Simulation summary

PET-OMat-S (machine-learned potential) gives L12 FePt$_{3}$ in Pm$\bar{3}$m (+0.8% equibiaxial strain in (001)) (remark: not the ground state; without LO-TO splitting) a highest zone-center phonon of 179 cm⁻¹. GFN1-xTB (tight binding) predicts that zinc-blende SiGe (+3.6% axial strain along [001] at fixed cross-section) (remark: without LO-TO splitting) has a highest zone-center phonon of 310 cm⁻¹. In experiments on Si0.5Ge0.5 (diamond-type random alloy, Fd-3m), the highest zone-centre phonon is 490 cm⁻¹ (film, 300 K, Raman scattering). MACE-MPA-0 (machine-learned potential) gives F6 Fe1 Pt1 in P$\bar{3}$1c (remark: without LO-TO splitting) a highest zone-center phonon of 549 cm⁻¹. r2SCAN predicts that pyrochlore Sc2Si2O7 in Fd-3m (at 4 GPa) (remark: without LO-TO splitting) has a highest zone-center phonon of 897 cm⁻¹.